We ran PET-OMat-S (machine-learned potential) on tetragonal Pd2CuAl (space group I4/mmm) and found that its elastic constant C44 is 82.99 GPa, its Poisson's ratio (Hill average) is 0.342, its longitudinal speed of sound in a polycrystal is 5.063 km/s, its transverse speed of sound in a polycrystal is 2.479 km/s and its elastic Debye temperature is 344.6 K.

When tetragonal MnGe2 (space group I4/mcm) is calculated with DFT (r2SCAN), the largest atomic moment is 2.70 μB, the magnetisation is 0.00 T, the size of the spin polarisation at Fermi level is 0.00 % and the lead of parallel spins over the best other order is -18 meV per magnetic atom.

When monoclinic RbPb2UBr8 (space group P2/m) is calculated with r2SCAN+U, the electrons per atom (filled shells, Rb 4p) is 6.0, the band centre from the valence band top (filled shells, Rb 4p) is -11.00 eV, the electrons per atom (filled shells, Pb 6s) is 2.0, the band centre from the valence band top (filled shells, Pb 6s) is -8.24 eV, the electrons per atom (filled shells, Pb 6p) is 1.3 and the electrons per atom (filled shells, U 6d) is 1.7.

When KNaMnS3 (space group Cmcm) is calculated with r2SCAN+rVV10, the nearest neighbours (Mn–S) is 2.18 Å, the nearest neighbours (Na–S) is 2.62 Å and the nearest neighbours (K–S) is 3.23 Å.

When the Fm-3m ZrN(100)/R-3c Ga2O3(01-12) interface is calculated with r2SCAN+rVV10, the shortest distance across is 2.07 Å and the interface dipole is -1.45 eV.

When tetragonal Fe6CoGe (space group P4/mmm) is calculated with r2SCAN+SOC, the orbital moments (spins along c, Co) is 0.067 μB and the orbital moments (spins along a, Co) is 0.070 μB.

We ran r2SCAN with HSE06's shift on amorphous Al0.75Si0.16Y0.09O0.81N0.52 (remark: a learned potential made the glass) and found that its calculated Tauc gap is 4.540 eV and its refractive index at 633 nm is 1.868.

We ran DFT (r2SCAN) on rock-salt yttrium mononitride (+1% strain applied along the [001] axis) and found that its volume is 15 Å³/atom. Measurements on unstrained YN (Fm-3m) find a volume of 14.50 Å³/atom (diffraction).

When half-Heusler ZrRuSb is calculated with PBEsol+SOC, the plasma energy is 4.0 eV, the root mean square Fermi speed is 0.30 ×10⁶ m/s, the states of both spins at Fermi level is 1.40 per eV per atom, the electron phonon coupling lambda is 0.78, the transport electron phonon coupling is 0.79 and the phonon energy below which half of the transport coupling lies is 18 meV.

We ran r2SCAN+rVV10 on orthorhombic NiC6N2H4Br2 (space group Pmc21) and found that its electrons per atom (filled shells, Ni 3d) is 8.4, its band centre from the valence band top (filled shells, Ni 3d) is -2.05 eV, its electrons per atom (filled shells, C 2p) is 2.5, its band centre from the valence band top (filled shells, C 2p) is -5.69 eV, its electrons per atom (filled shells, N 2p) is 3.4 and its band centre from the valence band top (filled shells, N 2p) is -5.25 eV.

We ran SCAN on HfAuAl (space group P-6m2) and found that its calculated band gap is 0.0 eV.

When tetragonal Hf8Pd3Ag (space group P4/mmm) is calculated with DFT (r2SCAN), the field gradient Vzz (Ag) is -7.06 ×10²¹ V/m² and the field gradient's asymmetry (Ag) is 0.00.

We ran DFT (r2SCAN) on cubic Ca4Ru6O19 (space group I23) and found that its vibrational free energy (50 K) is 66 meV/atom, its vibrational free energy (100 K) is 65 meV/atom, its vibrational free energy (200 K) is 56 meV/atom, its vibrational free energy (298 K) is 40 meV/atom, its vibrational free energy (600 K) is -46 meV/atom and its vibrational free energy (1000 K) is -214 meV/atom.

We ran SOGGA on the (0001) rhombohedral FeRh4Si2 surface (space group R-3m) (d_slab = 13.3 Å) and found that its work function is 4.4 eV.

We ran r2SCAN+SOC on orthorhombic ordered In0.5Al0.5As0.25Sb0.75 (space group Pmm2) (remark: doubtful: it includes the strain energy of another functional's geometry) and found that its formation energy is -0.3 eV/atom.

When hexagonal Nb5Pt3O (space group P63/mcm) is calculated with DFT (r2SCAN), the shear modulus is 71.8 GPa, the Young's modulus is 196 GPa, the Poisson ratio is 0.37, the density is 12.7 g/cm³, the hydrostatic bulk modulus is 247 GPa and the universal anisotropy index is 0.38.

We ran r2SCAN shifted to the HSE06 gap on triclinic BiGeF5 (space group P1) and found that its onset of direct absorption at 1 per μm is 5.44 eV, its calculated onset above band gap is 0.17 eV, its onset of direct absorption at 10 per μm is 5.54 eV, its direct absorption at 589 nm is 0.00 per μm and its efficiency of an ideal solar cell 0.5 μm thick by direct absorption is 0.0 %.

When monoclinic La2Bi4O9 (space group C2) is calculated with BSE on r2SCAN, the linear dichroism of the O K edge is 1.81 Mb and the depth of the O K edge's first peak under the conduction band by the Bethe-Salpeter equation is -1.7 eV.

We ran DFT (r2SCAN) on Cs3Cm(PO4)2 (space group P-3m1) and found that its volume is 18 Å³/atom.

When orthorhombic La2BiCuS5 (space group Pnma) is calculated with DFT (r2SCAN), the bulk over shear modulus is 2.13, the longitudinal sound speed is 4.59 km/s, the transverse sound speed is 2.47 km/s, the mean sound speed is 2.75 km/s, the Debye temperature is 289 K and the minimum lattice thermal conductivity is 0.66 W/(m K).

We ran r2SCAN+rVV10 on C7H11N3O5 (space group P21) and found that its energy above hull is 220 meV/atom, its cohesive energy is 4.63 eV/atom and its density is 1.67 g/cm³.

We ran hybrid DFT (HSE06) on the (20-1) surface of Cu2Ga2Te3S (space group C2) (ending in Te over Ga, from the bulk band edges) and found that its surface ionization energy is 5.2 eV.

When rhombohedral CrF3 (chromium trifluoride) (space group R-3c) is calculated with PBEsol+U, the static dielectric constant is 6.

When rhombohedral MgZr2N (space group R3m) is calculated with DFT (r2SCAN), the volume is 18 Å³/atom.